Calculated properties

[hybrid DFT (HSE06)] Tl₃BiNp₂S₆ in No. 12: calculated band gap Eg = 1.42 eV
[DFT (r2SCAN)] Mg4Pd7Au in P-1: average Bader charge of Mg = 1.58 e, average Bader charge of Pd = -0.83 e, average Bader charge of Au = -0.50 e
[PET-MAD-S 1.6 (machine-learned potential)] Pd₆Ag₂B in No. 225: lowest zone-center optical phonon frequency (negative if imaginary) = 83.29 1/cm
[DFT (r2SCAN)] fluorite americium(IV) oxide: formation enthalpy = -3.09 eV atom⁻¹ [observed: formation enthalpy = -932.3 kJ/mol (298 K, solution calorimetry)]
[a fit to the RPA's screening (on r²SCAN's bands)] Ba₂SrTi₂O₇ in No. 139: inverse screening length μ = 1.40 Å⁻¹
[r²SCAN+rVV10] Na₂Bi₂PaSe₆ in No. 12: saturation magnetization = 0.037 T
[r²SCAN+rVV10] film of cubic MgAu (111) on tetragonal SrWO₄ (001) (remark: this method failed a lab check: work of separation): work of separation = 0.94 J/m²
[r²SCAN+U+rVV10] RbSnVCl₆ in No. 149: mean V spin moment together with the spin it induces in its surroundings = 2 μ_B
[r²SCAN with HSE06 band edges] K2NiF4-type Ca2SiO4 in I4/mmm, interstitial Si, in the growth that favours it most: formation energy (charge -2, Fermi level at VBM) = 16.79 eV, formation energy (charge -3, Fermi level at VBM) = 23.84 eV
[DFT (r2SCAN)] Nb₅WMo₄ in No. 123: C11 = 395 GPa, C12 = 149 GPa, C13 = 150 GPa, C33 = 396 GPa, C44 = 57.7 GPa, C66 = 56.8 GPa
[DFT (PBEsol)] Ti₂TaNbCu₈ in No. 12, (010) biaxial strain, ε = -1%: lowest zone-center optical phonon frequency (negative if imaginary) = 84.89 1/cm
[r²SCAN with HSE06 band edges] MgZn₇O₈ in No. 156, Li atom occupying a Zn lattice site, Wyck. 1b, frac. coords. 1/3 2/3 0.5 (remark: further charges may be stable): number of unpaired electrons (q = 0) = 1, number of unpaired electrons (q = -1) = 0.00
[hybrid DFT (HSE06)] 2H-aluminium nitride, complex of a Zr atom occupying an Al lattice site and a Ga atom occupying an Al lattice site: transition level ε(+/0) measured from the VBM = 4.62 eV, transition level ε(+/0) measured down from the CBM = 0.98 eV, transition level ε(0/-) measured from the VBM = 5.28 eV, transition level ε(0/-) measured down from the CBM = 0.31 eV
[r²SCAN+rVV10] UHBr2 in R3m: energy above the hull (EAH) = 0.0 meV per atom, cohesive energy = 4.19 eV atom⁻¹, calculated density = 6.89 g/cm³, heat of formation with spin-orbit effects included = -1.335 eV atom⁻¹
[r²SCAN+rVV10] Y8As3TeSe4 in R-3m: imaginary part of the interband dielectric function at 3 eV = 4.8, imaginary part of the interband dielectric function at 5 eV = 8.2
[DFT (PBEsol)] Co2Ni2SnSi in Pmc21, 1 + 1 superlattice (remark: doubtful: the average over energy may be far from the value at the Fermi level itself, and can even change the other way): near-Fermi-level density of states (DOS, window half-width ≈ 0.4 eV) = 0.978 states/eV per atom